According to r2SCAN, YZnGa (space group Immm) has a field gradient Vzz (Ga) of 4.59 ×10²¹ V/m², a field gradient's asymmetry (Ga) of 0.50, a quadrupole coupling size (Ga) of 19.0 MHz and a highest NQR line (Ga) of 9.89 MHz. According to HSE06, cubic GdKFr2At6 (space group Fm-3m, #225) has a calculated band gap of 3.54 eV. At the r2SCAN with HSE06 band edges level, substitutional Eu on the Y site (Eu_Y) in alpha-yttrium fluorosulfide shows a unpaired electrons (charge 0) of 6 and a unpaired electrons (charge -1) of 7. According to rev-vdW-DF2, trigonal Ge3S2Te4 (space group P3m1, #156) ((0001)-plane biaxial strain: +1%, cell clamped out of plane) has a density of states within about 0.2 eV of the Fermi level of 0.783 states/eV per atom, an energy relative to the unstrained cell of 1.904 meV/atom and a mean in-plane stress, positive in tension of 1.115 GPa. At the r2SCAN level, SrNiSi3 (space group I4mm) shows a plasma frequency of 4.77 eV, a rms Fermi velocity of 6.95 ×10⁵ m/s, a resistivity times mean free path of 15.7 ×10⁻¹⁶ Ω m², a lowest plasma frequency of 3.70 eV, a highest plasma frequency of 5.22 eV and a resistivity times mean free path along best axis of 13.8 ×10⁻¹⁶ Ω m². According to r2SCAN+rVV10, monoclinic MoO2(HPO4)·H2O (space group P2_1/m, #11) has a volume of 11.5 Å³ per atom. As measured, MoO2(HPO4)·H2O (P21/m) has a volume of 11.65 Å³/atom (diffraction). According to r2SCAN+rVV10, monoclinic Tl3K2Br5 (space group C2/m, #12) has a band centre from the valence band top (filled shells, Br 4p) of -1.52 eV. According to r2SCAN, orthorhombic Rh5BaP3 (space group Cmcm, #63) has a formation energy of -0.86 eV per atom. At the r2SCAN level, tetragonal IrRuSrGe2 (space group I-4m2, #119) shows an elastic constant (C11) of 213 GPa, an elastic constant (C12) of 74.7 GPa, an elastic constant (C13) of 56.3 GPa, an elastic constant (C33) of 121 GPa, an elastic constant (C44) of 64.0 GPa and an elastic constant (C66) of 90.8 GPa. According to r2SCAN+U+rVV10, rhombohedral MnRb3Cs3Cl8 (space group R-3m, #166) has a calculated least direct gap of 3.97 eV. At the r2SCAN+rVV10 level, Cs2HfCl6 (space group Fm-3m) shows a formation energy of -2.41 eV per atom. According to r2SCAN, orthorhombic CrGaPt2O8 (space group Cmmm, #65) (remark: may be too low, without LO-TO splitting) has a highest phonon frequency of 763 cm-1. At the r2SCAN+rVV10 level, CaSnI4 (space group P2/m) shows a mean electron effective mass of 0.55 electron masses. According to HSE06, monoclinic ditellurium pentoxide (Te2O5) (space group P2_1, #4) has a calculated band gap of 3.21 eV. At the r2SCAN level, GaO (space group Imm2) shows a formation energy of -1.73 eV per atom. According to r2SCAN+rVV10, the (110) surface of ThSb (space group Fm-3m) (ending in half a plane of ThSb over ThSb) has a work function of 3.48 eV.